Calculated properties

NaScSe2O6 in Pnma, no. 62, at the r2SCAN geometry by hybrid DFT (HSE06) => calculated band-gap energy 5.37 eV; vs observed: optical gap 5.5 eV (298 K, UV-vis diffuse reflectance)
Bi2Tl2Sc5 in Cmce, no. 64 by r²SCAN+rVV10 => E_f -0.63 eV atom⁻¹
PuZnKBr6 in P-31c, no. 163 by r²SCAN+U => μ_Pu 4.81 μ_B
Sn(100) on top of AlF3(01−12) by r²SCAN+rVV10 => interlayer distance at the interface 2.83 Å
Ga2MgSiAs4 in Pmn21, no. 31 by r²SCAN+rVV10 => bulk modulus 70 GPa
ZnLaPO in P4/nmm, no. 129, self-localized hole by DFT (r2SCAN) (remark: no self-trapped carrier was found) => self-trapping energy E_ST 0.00 eV
Ga3SrTl3I8 in R-3m, no. 166 by r²SCAN+rVV10 => average atomic basin volume of thallium from Bader analysis 33.4 Å^3, average atomic basin volume of strontium from Bader analysis 20.6 Å^3, average atomic basin volume of gallium from Bader analysis 24.6 Å^3, average atomic basin volume of iodine from Bader analysis 50.0 Å^3
TiAg2Cs2Te4 in C222, no. 21 by r²SCAN+rVV10 => calculated smallest direct gap 1.41 eV
Ge3C in R-3m, no. 166, keeping the Si3C lattice by DFT (PBEsol) => lowest zone-center optical phonon frequency (negative if imaginary) -47.53 cm-1
UKI2Br8 in P-1, no. 2 by r²SCAN+rVV10 => I quadrupolar coupling constant C_Q (absolute value) 2819 MHz, highest-frequency I NQR line 846 MHz
GaNaAs in C2/m, no. 12, sheared by +1.12% between the [001] and [010] axes by PET-MAD-S 1.6 (machine-learned potential) => lowest zone-center optical phonon frequency (negative if imaginary) 83.79 cm-1
Zn4B6O13 in I-43m by TASK => calculated E_g,dir^TASK − E_g,fund^TASK 0.14 eV
C28H26N4O10S2 in P-1 by r²SCAN+rVV10 => density-of-states mass of conduction electrons 7.2 m_e, CB effective density of states at room temperature 4.9e+20 cm⁻³, energy separation to the next conduction band 0.77 eV, hole effective mass 5.7 m_e, hole density-of-states effective mass 4.3 m_e, N_V (300 K) 2.2e+20 cm⁻³
ε-Al8Fe5, Be_Fe defect (12-fold site), 1-in-10 replacement by DFT (r2SCAN) => density of states within about 0.4 eV of the Fermi energy 0.408 states/eV per atom, electron spin polarization in an energy window around E_F -26.11 %, total spin moment m_s of the cell 15.14 μ_B, largest single-site spin moment (m_max) 2.302 μ_B
beta-CaB4O7, n-type conduction by r²SCAN with spin–orbit coupling => thermopower at room temperature for a doping level of 1e+18 cm⁻³ -594 uV/K, thermopower at room temperature for a doping level of 1e+19 cm⁻³ -396 uV/K, thermopower at room temperature for a doping level of 1e+20 cm⁻³ -209 uV/K, thermopower at room temperature for a doping level of 1e+21 cm⁻³ -67 uV/K
Zr5Ge2Te4 in R-3m, no. 166 by DFT (PBEsol) => 300 K nanowire resistivity for a square cross section 8 nm on a side 109.1 uOhm cm